Simulation summary

| Compound | Space group | System | Functional | Volume [Å³/atom] | measured |
|---|---|---|---|---|---|
| V8Cr2Mn | C2/m | - | r²SCAN | 12.6 | - |
| VNiIrPt | Pmmm | - | PBEsol | 13.0 | - |
| Hg3Al3S3IBr2 | P31m | - | PET-OMat-S+D3(BJ) (machine-learned potential) | 27.8 | - |
| beta-bismuth tetratitanate | - | - | r²SCAN | 12.2 | volume = 12.24 Å³/atom (diffraction) |
| rubidium magnesium phosphate | Pna21 | - | r²SCAN | 15.9 | - |
| K3LaBi2S6 | C2/m | - | r²SCAN+rVV10 | 27.4 | - |
| SrCu2SiS4 | I-42m | - | LDA | 18.7 | - |
| YRu | Pm-3m | uniaxially strained by -2.25% along [111] | HSE06 | 19.2 | - |
| Ti3Sn5O16 | C2 | - | SevenNet-0 (machine-learned potential) | 11.7 | - |
| Hf2Nb2In | I4/mmm | - | r²SCAN+SOC | 20.2 | - |
| Ag4SnGe | P1 | - | r²SCAN | 18.7 | - |
| Cu3WO5 | Pma2 | - | r²SCAN+U | 13.7 | - |
| InGeTaS5 | P-1 | - | r²SCAN | 24.7 | - |
| SrRuO3(O2) | C2/m | - | r²SCAN | 14.8 | - |
| SnPbGe3Si3 | Pm | +0.8% biaxial strain in the (001) plane | GFN1-xTB (tight binding) | 26.6 | - |
| KCaLaCl6 | P-31c | - | r²SCAN+rVV10 | 31.9 | - |
| Zr4Si2CN | P-3m1 | - | MS0 | 15.8 | - |
| TlTaO3 | P-31c | - | r²SCAN+rVV10 | 16.8 | - |
| Pt8Cu | I4/mmm | - | r²SCAN+rVV10 | 14.7 | - |
| Ti2AgSi2 | C2/m | - | r²SCAN | 15.6 | - |
| FrAuGa | Cmce | - | r²SCAN | 36.5 | - |
| Sn5Ge6C | P3m1 | - | GFN1-xTB (tight binding) | 25.9 | - |
| indium vanadate-V | - | - | HSE06 | 10.9 | InVO4 (Cmcm): volume = 13.53 Å³/atom (diffraction) |
| RbCaCrCl6 | P-31c | - | r²SCAN+U+rVV10 | 29.8 | - |
| TbCuAs2 | P4/nmm | (001) in-plane biaxial strain of +1.5% | r²SCAN | 19.0 | unstrained TbCuAs2 (P4/nmm): volume = 18.83 Å³/atom (293 K, diffraction) |
| Zn2Si2PSbAs2 | C2 | - | HSE06 | 22.2 | - |
| WPt4 | I4/m | - | optB86b-vdW | 15.3 | - |
| Hf2Pd3Ag | P4mm | - | rMS-RPBEl | 17.1 | - |
| Pb3Sn2S4Se | R3m | - | LDA | 24.4 | - |
| C11b Hf2Cu | - | - | revPBE+D3 | 18.1 | volume = 18.64 Å³/atom (diffraction) |
| CsNiPO4·6H2O | F-43m | - | r²SCAN+U | 10.0 | - |
| NaZnAl2N3 | P63/mmc | - | r²SCAN | 11.4 | - |